Compound & Space group & Case & Theory & Remark & Result & experimental value \\
\hline
tetragonal Ba-Ga-Bi compound Ba₂GaBi₅ & I4mm, no. 107 & - & r²SCAN+rVV10 & - & C44 14.8 GPa; C66 5.1 GPa & - \\
ZnO₀.₉₆₇S₀.₀₃₃ & P6₃mc, no. 186 & disordered solid solution & r2SCAN meta-GGA & - & average Zn–O bond length 1.98 Å; average Zn–S bond length 2.25 Å & - \\
MgHgSe2 & Pmn21 & - & r²SCAN and r²SCAN+rVV10 & signs depend on the cell's orientation & linear electro-optic coefficient r13 10.9 pm/V; linear electro-optic coefficient r51 9.90 pm/V; linear electro-optic coefficient r23 -7.10 pm/V; linear electro-optic coefficient r42 -5.54 pm/V; linear electro-optic coefficient r33 0.27 pm/V & - \\
Ta4In & C2/m & - & r2SCAN meta-GGA & - & reflectivity at 450 nm 52 %; reflectivity at 550 nm 54 %; reflectivity at 633 nm 55 %; reflectivity at 650 nm 56 % & - \\
monoclinic ordered Cd₀.₅Zn₀.₅Te(3 0 1̄) & Cm, no. 8 & CdZnTe₂ termination above CdZnTe₂, from the bulk band edges & HSE06 hybrid DFT & - & VBM depth below vacuum 5.67 eV & - \\
tetragonal Sc-Zr-Ag compound Sc₃ZrAg₂ & P4/mmm, no. 123 & - & r2SCAN meta-GGA & - & interband ε2 at 0.5 eV 63; interband ε2 at 0.75 eV 36; interband ε2 at 1 eV 32; interband ε2 at 1.25 eV 31; interband ε2 at 1.5 eV 17; interband ε2 at 2 eV 12 & - \\
monoclinic rubidium molybdenum bromide Rb₃MoBr₆ & P2₁/c, no. 14 & - & r²SCAN+U+rVV10 & - & cell volume per atom 35.7 Å3/atom & - \\
monoclinic C₁₃H₈N₂OTe & C2, no. 5 & - & r²SCAN+rVV10 & - & closest C–H contact distance 1.08 Å; closest C–O contact distance 1.23 Å; closest C–N contact distance 1.32 Å; nearest-neighbour spacing d(C–C) 1.36 Å; closest N–Te contact distance 2.00 Å & - \\
orthorhombic Pd-In compound Pd₅In₃ & Pbam, no. 55 & - & r2SCAN meta-GGA & - & cell volume per atom 16.7 Å3/atom & volume 16.35 Å³/atom (diffraction) \\
rhombohedral NiFe₂(PO₄)₃ & R3̄c, no. 167 & 600 K & r²SCAN+U & - & cutoff frequency for 50% of the phonon heat transport in 100 nm grains 64 cm-1; cutoff frequency for 90% of the phonon heat transport in 100 nm grains 192 cm-1 & - \\
Cd2BeTe3 & Cmc21 & temperature: 300 & r2SCAN meta-GGA & - & lattice thermal conductivity along the most conductive direction at 300 K (BTE, r2SCAN) 4.81 W m⁻¹ K⁻¹; isotopically pure average lattice thermal conductivity at 300 K (r2SCAN, BTE) 4.60 W m⁻¹ K⁻¹; Γ_4ph/Γ_total of heat-carrying phonons at 300 K (r2SCAN, BTE) 16.6 %; phonon mean free path at which the normalized cumulative κL reaches 0.5 (BTE with r2SCAN, T = 300 K) 185.4 nm; κph,a (300 K, r2SCAN BTE) 4.28 W m⁻¹ K⁻¹; b-axis lattice thermal conductivity at 300 K from the Boltzmann transport equation with r2SCAN 4.50 W m⁻¹ K⁻¹ & - \\
orthorhombic rubidium magnesium scandium oxide RbMgScO₃ & Cmcm, no. 63 & - & r2SCAN meta-GGA & - & abs(CQ) for Mg 1.12 MHz; highest ν_NQR(Mg) 0.326 MHz; Sc-site Vzz 0.39 ×10²¹ V/m²; EFG asymmetry (Sc) 0.12; abs(CQ) for Sc 2.08 MHz; highest ν_NQR(Sc) 0.445 MHz & - \\
TiFeRuIr & F-43m & - & r2SCAN meta-GGA & metallic, and in good metals electrons carry most of the heat & B/G 2.01; longitudinal acoustic velocity 5.84 km/s; shear wave velocity 3.19 km/s; average elastic wave velocity vm 3.56 km/s; Debye temperature (ΘD) 440 K; glass limit of κ_lat 1.2 W m⁻¹ K⁻¹ & - \\
Sc2NbNi9 & P4/mmm & - & r2SCAN meta-GGA & - & plasma frequency 2.87 eV; root-mean-square Fermi velocity 3.27 ×10⁵ m/s; ρ·λ 25.2 ×10⁻¹⁶ Ω m²; min. plasma freq. 2.76 eV; maximum plasma frequency 2.93 eV; ρλ product along the best axis 24.5 ×10⁻¹⁶ Ω m² & - \\
triclinic cesium rubidium chromium fluoride CsRb₂CrF₆ & P1̄, no. 2 & - & r²SCAN+U & - & electron effective mass at 2° from [11̄1̄] 4.8 mₑ; electron effective mass at 19° from [011̄] 8.1 mₑ; effective mass mn* for electrons 18° away from the a axis 11 mₑ & - \\
orthorhombic Ba-Pt-Au compound Ba₂PtAu & Amm2, no. 38 & - & r2SCAN meta-GGA & - & average interband contribution to Im(ε) in the 800–2500 nm range 6.9 & - \\